Simulation summary

triclinic C₁₈H₁₈Br₂N₂O₂ (space group P1̄, No. 2) was studied in r2SCAN+rVV10, where its effective mass of holes at an angle of 13° to [101̄] equals 3.1 m0, its effective mass of holes at an angle of 17° to [110] equals 5.4 m0 and its effective mass of holes at an angle of 26° to [11̄1] equals 7.0 m0. TaNbWAl (space group P4mm) (1 + 1 superlattice) was studied in PET-MAD-S 1.6 (machine-learned potential), where its Debye temperature (elastic) equals 325.6 K. Ba2MgBi2 (space group Cmc21) was studied in r2SCAN+rVV10, where its 1D u_rms(Ba) at 0 K equals 0.043 Å, its 1D u_rms(Mg) at 0 K equals 0.065 Å and its 1D u_rms(Bi) at 0 K equals 0.038 Å. TiGeSi (space group Cmcm) was studied in PBEsol+DMFT at 600 K with a fixed double counting, paramagnetic, where its PM-state E_gap (DMFT) equals 0.0 eV, its effective mass enhancement from dynamical mean-field theory equals 1.13, its DMFT Sommerfeld coefficient C_el/T per formula unit equals 2.0 mJ/(mol K²), its max. local √⟨m_z²⟩ (DMFT) equals 1.64 μ_B and its DMFT long-time local moment along one axis in the paramagnetic state, maximum over sites equals 0.06 μ_B. rhombohedral CsAuBr₆ (space group R3̄, No. 148) was studied in PBEsol, where its ΔE_f equals -0.61 eV/atom. Free holes in tetragonal ZrOTe (space group P4/nmm, No. 129) was studied in r2SCAN + SOC (remark: The undoped crystal's own electrons and holes change the coefficient by 10 μV/K or more up to 10¹⁸ per cm³ at 600 K and up to 10¹⁹ at 900 K, and the second set's often at heavier doping and lower temperature too. Those values hang on the gap, and on giving electrons and holes the same relaxation time. r2SCAN usually makes a gap too narrow. HSE06 gives these bands a gap of 1.04 eV), where its peak relaxation-time-normalized power factor at 300 K with S at least 100 μV K⁻¹ in absolute value equals 10 ×10¹⁰ W/(m K² s) and its peak relaxation-time-normalized power factor at 600 K with S at least 100 μV K⁻¹ in absolute value equals 42 ×10¹⁰ W/(m K² s). Within r2SCAN+rVV10, trigonal Pb₂Bi₂Te₅ (space group P3̄m1, No. 164) (300 K) is found to have a lattice contribution to the thermal conductivity parallel to a of 1.9 W m⁻¹ K⁻¹, a lattice thermal conductivity along the b axis of 1.9 W m⁻¹ K⁻¹ and a lattice part of the thermal conductivity along c of 0.70 W m⁻¹ K⁻¹. LuSnO (space group P4/nmm) was studied in HSE06, where its DOS within ~0.2 eV of E_F equals 0.152 states/eV per atom. Within r2SCAN+D3(BJ), trigonal TiRe₃S₄Se₄ (space group P3m1, No. 156) is found to have a calculated energy band gap of 0.00 eV. SrGaS3 (space group P-1) was studied in r2SCAN, where its calculated minimum direct energy gap equals 3.04 eV. Within HSE06, the (101̄1) rhombohedral Ti₇Ni₆ surface (space group R3̄m, No. 166) (t_film = 8.2 Å) is found to have a DOS within ~0.2 eV of E_F of 0.814 states/eV per atom. tetragonal Au₂PtIn (space group I4̄m2, No. 119) was studied in r2SCAN, where its imaginary dielectric function ε_2 (interband only) at 3 eV equals 15 and its imaginary dielectric function ε_2 (interband only) at 5 eV equals 7.0. orthorhombic LaAuInGa₂ (space group Imm2, No. 44) was studied in r2SCAN, where its volume per atom equals 22.1 Å^3/atom. chalcopyrite MgSnAs₂ was studied in an optimally tuned hybrid with spin-orbit coupling, where its calculated energy band gap equals 1.34 eV. As measured, Cs2HgB9Se9 (P-1) has a volume of 24.61 Å³/atom (diffraction). triclinic Cs₂HgB₉Se₉ (space group P1̄, No. 2) was studied in r2SCAN, where its volume per atom equals 25.9 Å^3/atom. tetragonal Ba₂Au₄InSi₃ (space group P4̄m2, No. 115) was studied in mBEEF, where its DOS within ~0.2 eV of E_F equals 0.425 states/eV per atom. Within r2SCAN, hexagonal ScIr₃B₃ (space group P6₃/m, No. 176) is found to have a g(E_F) of 0.36 per eV per atom. The (100) surface of SrO2 (space group Immm) (10.5 Å film) was studied in TASK, where its VBM depth below vacuum equals 2.89 eV. Within r2SCAN with HSE06 band edges, the N_{O} defect in wolframite-type InTaO₄ (Wyckoff site 4g, x = 0.29, y = 0.4, z = 0.06) is found to have a no. of unpaired electrons for defect charge +2 of 1, a no. of unpaired electrons for defect charge +1 of 0.00, a no. of unpaired electrons for defect charge 0 of 1 and a no. of unpaired electrons for defect charge -1 of 0.00. trigonal BaMnSnF₆ (space group P3, No. 143) was studied in r2SCAN+U (remark: without LO-TO splitting), where its highest Γ-point phonon frequency equals 420 cm^-1. Within r2SCAN, Fe-Ta metallic glass (11 at.% Ta, balance Fe) (remark: a learned potential made the glass; some cells are partly ordered) is found to have a harmonic heat capacity at 100 K of 0.199 J g⁻¹ K⁻¹, a harmonic heat capacity at 150 K of 0.266 J g⁻¹ K⁻¹, a harmonic heat capacity at 200 K of 0.299 J g⁻¹ K⁻¹, a harmonic heat capacity at 250 K of 0.317 J g⁻¹ K⁻¹, a harmonic heat capacity at 300 K of 0.328 J g⁻¹ K⁻¹ and a harmonic heat capacity at 400 K of 0.339 J g⁻¹ K⁻¹. Pd3Te4 (space group C2/m) was studied in r2SCAN+rVV10, where its net magnetization equals 0.00 μB per atom. Within r2SCAN, tetragonal CeCrPO (space group P4/nmm, No. 129) is found to have an average QTAIM charge of Ce of 2.03 e, an average QTAIM charge of Cr of 0.76 e, an average QTAIM charge of P of -1.52 e and an average QTAIM charge of O of -1.28 e. NaSeO2Cl (space group P21/m) was studied in HSE06, where its calculated energy band gap equals 3.53 eV. Within r2SCAN+rVV10, monoclinic Ge₂MoS₇ (space group Pc, No. 7) is found to have a ΔE_f of -0.50 eV/atom. Within r2SCAN, tetragonal GaPaMoO₆ (space group P4₂nm, No. 102) is found to have a ΔE_f of -2.62 eV/atom. Within r2SCAN, BaCm2Si2S8 (space group Cc) is found to have a total magnetization of 14 μB per formula unit and a magnetisation μ_0M of 0.51 T. monoclinic Ru₂SiO₇ (space group P2₁, No. 4) was studied in r2SCAN+rVV10, where its net magnetization equals 0.00 μB per atom. Within r2SCAN, hexagonal LaMn₂Ir₃ (space group P6/mmm, No. 191) is found to have a reflectivity (450 nm) of 55 %, a reflectivity (550 nm) of 62 %, a reflectivity (633 nm) of 63 % and a reflectivity (650 nm) of 64 %. Within r2SCAN, tetragonal Sr₃Mg₄ (space group I4/mmm, No. 139) is found to have a nearest-neighbour spacing d(Mg–Mg) of 3.14 Å and a shortest Sr–Mg distance of 3.66 Å. orthorhombic HfZrC (space group Pmn2₁, No. 31) was studied in optB86b-vdW, where its volume per atom equals 16.6 Å^3/atom. FeNiIr2 (space group I4/mmm) was studied in r2SCAN, where its electric field gradient V_zz at Fe equals -1.96 ×10²¹ V/m², its (V_xx − V_yy)/V_zz at the Fe site equals 0.16, its electric field gradient V_zz at Ni equals 0.55 ×10²¹ V/m², its Ni quadrupolar coupling magnitude equals 2.14 MHz and its highest pure quadrupole resonance frequency of nickel equals 1.08 MHz.